First-principles data

Within SevenNet-0 (machine-learned potential), MoTa₅ (Cmmm) is found to have a cell volume per atom of 17.8 Å^3/atom.
Within DFT-PBEsol, L10 IrTa is found to have a cell volume per atom of 15.6 Å^3/atom. Measurements on IrTa (Pmma) find a volume of 15.47 Å³/atom (diffraction).
VNi5Si3 (Pnma) was studied in DFT-r2SCAN, where its cell volume per atom equals 11.5 Å^3/atom.
ZrNbFe2P2 (Pmn21) was studied in MACE-MPA-0 (machine-learned potential), where its cell volume per atom equals 13.4 Å^3/atom.
SnPt₄ (I4/m) was studied in DFT-r2SCAN, where its cell volume per atom equals 16.2 Å^3/atom.
Within HSE06+D3(BJ), ordered Hf₀.₅Zr₀.₅SeTe (P2/m) is found to have a cell volume per atom of 26.0 Å^3/atom.
Within DFT-r2SCAN, CuAlBr4 (I-4) is found to have a cell volume per atom of 29.5 Å^3/atom. As measured, CuAlBr4 (P-42c) has a volume of 29.04 Å³/atom (293 K, diffraction).
Ti2GeO5 (Imma) was studied in r²SCAN+U, where its cell volume per atom equals 12.0 Å^3/atom.
apatite-type V₃Pb₅O₁₂Cl was studied in DFT-r2SCAN, where its cell volume per atom equals 16.3 Å^3/atom. As measured, it has a volume of 16.16 Å³/atom (diffraction).
AlAuLi (P6̄m2) was studied in DFT-r2SCAN, where its cell volume per atom equals 16.4 Å^3/atom.
Within PBEsol+D3(BJ), CaSn2S3 (P-3m1) (at 3 GPa) is found to have a cell volume per atom of 21.9 Å^3/atom.
TlKPo₂ (I4/mcm) was studied in r²SCAN+rVV10, where its cell volume per atom equals 36.3 Å^3/atom.